Calculations on AuCuSn2 [P-3m1] with PBEsol yield a lowest optical phonon at the zone centre (negative if imaginary) of 84.40 cm⁻¹. With r²SCAN+D4, we obtain for an orthorhombic AlOCl(001) slab [Pmmn, no. 59] a surface energy of 0.1 J/m². With r2SCAN, we obtain for LiTiAs [Pnma] a density of 4.85 g/cm³, an energy above competing phases of 116 meV/atom, a cohesive energy of 3.86 eV/atom and a states at Fermi level of 0.41 per eV per atom. With HSE06, we obtain for triclinic HgSnF8 [P-1, no. 2] a calculated least direct gap of 1.83 eV. Experiment gives BP (F-43m) an electron mass of 0.67 m_e (zincblende, 300 K). With GFN1-xTB (tight binding), we obtain for zinc-blende BP [F-43m] a mean electron effective mass of 0.52 electron masses. With PBEsol, we obtain for cubic Ir2B [Fm-3m, no. 225] a formation energy of 0.1 eV per atom. Calculations on CrVOF3 [P1] with r²SCAN+U yield a density of 4.09 g/cm³ and an energy above competing phases of 102 meV/atom. Calculations on monoclinic Pb2BiO2 [P2_1/m, no. 11] with HSE06 yield a calculated band gap of 0.9 eV. Calculations on hexagonal LuNi2Al3 [P6/mmm, no. 191] with r2SCAN yield a density of 6.78 g/cm³, an energy above competing phases of 2 meV/atom, a cohesive energy of 4.75 eV/atom and a states at Fermi level of 0.37 per eV per atom. With r2SCAN, we obtain for orthorhombic Mn2FeGe3 [Cmmm, no. 65] a density of 7.14 g/cm³, an energy above competing phases of 54 meV/atom, a cohesive energy of 3.87 eV/atom and a states at Fermi level of 0.38 per eV per atom. Calculations on orthorhombic CaTa2N4 [Pnma, no. 62] with r2SCAN yield a formation energy of -1.4 eV per atom. As measured, Pr2CuO4 (I4/mmm) has a volume of 13.69 Å³/atom (diffraction). With PBE, we obtain for T′-Pr2CuO4 a volume of 14 Å³ per atom. Calculations on rhombohedral ZnBe2N2 [R-3m, no. 166] with HSE06 yield a formation energy of -0.6 eV per atom. With r²SCAN+rVV10, we obtain for tetragonal Hg2GeTe4 [I-4, no. 82] a volume of 33 Å³ per atom. With r2SCAN, we obtain for Co4Ga4Ge [R-3m] a calculated band gap of 0.0 eV. Calculations on LaRe6Ge2 [P4/mmm] with r2SCAN yield a calculated band gap of 0.0 eV. Calculations on antifluorite Na2Se with PBEsol on HSE06 bands + spin-orbit coupling yield an electron mobility at 300 K (mean over directions) of 104.5 cm²/(V s), an electron mobility at 300 K (in the strained plane, on average) of 104.5 cm²/(V s) and an electron mobility at 300 K (normal to the strained plane) of 104.5 cm²/(V s). Calculations on monoclinic LiTi2N3 [C2/m, no. 12] with r2SCAN yield a density of 4.29 g/cm³, a cohesive energy of 5.81 eV/atom and a states at Fermi level of 0.007 per eV per atom. With HSE06@PBE, we obtain for cubic NaLi7O4 [P-43m, no. 215] ([110]–[001] shear strain: +3%) a calculated band gap of 6.0 eV. With r²SCAN+U, we obtain for tetragonal Mg3NiO4 [P4/mmm, no. 123] a net magnetic moment of 0.0 μB per atom. With a learned potential, which relaxed it where DFT didn't, we obtain for cubic WTc [Pm-3m, no. 221] a volume, as a learned potential alone relaxes it of 15.01 Å³ per atom, a formation energy, as a learned potential alone relaxes it of 0.068 eV per atom and an energy above rivals, as a learned potential alone relaxes it of 68 meV per atom. Calculations on CoCu2Al [P4/mmm] with PBE yield a formation energy of -0.2 eV per atom. With HSE06, we obtain for AgAuIr2O4 [R-3m] a calculated band gap of 1.5 eV. With r2SCAN, we obtain for CaLaAg2 [Fm-3m] a net magnetic moment of 0.0 μB per atom. Calculations on orthorhombic LiEuMgF5 [Amm2, no. 38] with r2SCAN yield a density of 5.06 g/cm³, an energy above competing phases of 46 meV/atom and a cohesive energy of 4.95 eV/atom. With r²SCAN+U, we obtain for monoclinic LiMg2Mn3O8 [Cm, no. 8] a density of 4.05 g/cm³. Calculations on monoclinic Y4Mn5Al3 [C2/m, no. 12] with r²SCAN+rVV10 yield a calculated band gap of 0.0 eV. Measurements on RbO3I (R3m) find an optical gap of 4.0 eV (at an unstated temperature). With HSE06, we obtain for rhombohedral RbO3I [R3m, no. 160] a calculated band gap of 3.5 eV. Calculations on NpPd2Si2 [I4/mmm] with r2SCAN yield a formation energy of -0.8 eV per atom. Calculations on hexagonal Zr2RuN [P6_3/mmc, no. 194] with r2SCAN yield a lowest optical phonon at the zone centre (negative if imaginary) of 50.52 cm⁻¹. With r2SCAN, we obtain for Ba2Mg4PtHg3 [P4mm] a density of 7.25 g/cm³, a cohesive energy of 2.26 eV/atom and a states at Fermi level of 0.64 per eV per atom. With r²SCAN, averaged at 300 K, we obtain for monoclinic SbPO4 [P2_1/m, no. 11] a mean hole mass of 1.04 mₑ.